Simulation summary

r2SCAN+rVV10 predicts that Cl8PbSn2Sr [No. 2] has a shortest Sn–Cl bond length of 2.61 Å, a shortest Pb–Cl bond length of 2.88 Å and a shortest Sr–Cl bond length of 2.88 Å.

DFT (PBEsol) gives BeCd3SeTe3 [No. 160] a K_0 of 48 GPa.

DFT (PBEsol) predicts that Al6CuRh [No. 225] has a volume of 14.5 Å³ per atom.

r2SCAN+rVV10 predicts that Ba2CaSrTe4 [No. 10] (evaluated at temperature T = 600 K) has a median mean free path (MFP) of heat-conducting phonons of 14 nm, a median group velocity v_g of the heat carriers of 1.6 km s⁻¹ and a median τ of heat-carrying phonons of 7.8 ps.

DFT (r2SCAN) predicts that akimotoite (MgO3Si) (remark: without LO-TO splitting) has a highest phonon wavenumber at q = 0 (without LO–TO splitting) of 797 1/cm. Experiment gives MgO3Si (R-3) a highest zone-centre phonon of 802 cm⁻¹ (powder, 293 K, Raman spectroscopy).

r2SCAN with HSE06 band edges predicts that a dysprosium-on-rubidium antisite (Dy_Rb) in DyO2Rb [No. 166] (remark: further charges may be stable) has a FWHM at 300 K of the luminescence from hole capture by a centre of charge +1 of 0.66 eV.

r2SCANh predicts that Sr2Nb2O7 [Cmc21] has a high-frequency dielectric constant of 4.15, a lowest zone-center optical phonon frequency of 50 1/cm and a max. Gamma-point phonon frequency (incl. LO/TO splitting) of 885 1/cm.

r2SCAN+U predicts that FrMn2O18P6 [No. 12] has an orbital-resolved DOS at E_F for Mn 3d (eV⁻¹ per Mn atom) of 0.78, an orbital-resolved DOS at E_F for P 3p (eV⁻¹ per P atom) of 0.009 and an orbital-resolved DOS at E_F for O 2p (eV⁻¹ per O atom) of 0.049.

N12 predicts that a (010)-oriented surface of Ba5Bi2O2 [No. 12] (8.3 Å thin film) (remark: doubtful: it includes the strain energy of another functional's geometry) has a specific surface energy of 0.37 J m⁻².

r2SCAN+rVV10 gives YbBi2 [Cmcm] a volume of 29.2 Å³ per atom.

DFT (r2SCAN) gives Ag5La6Rh [No. 65] a wavelength of the dip in reflectivity of 660 nm and a reflectivity at the bottom of the spectral dip of 46 %.

DFT (r2SCAN) gives NiZn2O4 [Imma] a unit-cell edge length a of 5.752 Å, a b lattice parameter of 5.778 Å and a cell parameter along the c axis of 8.511 Å.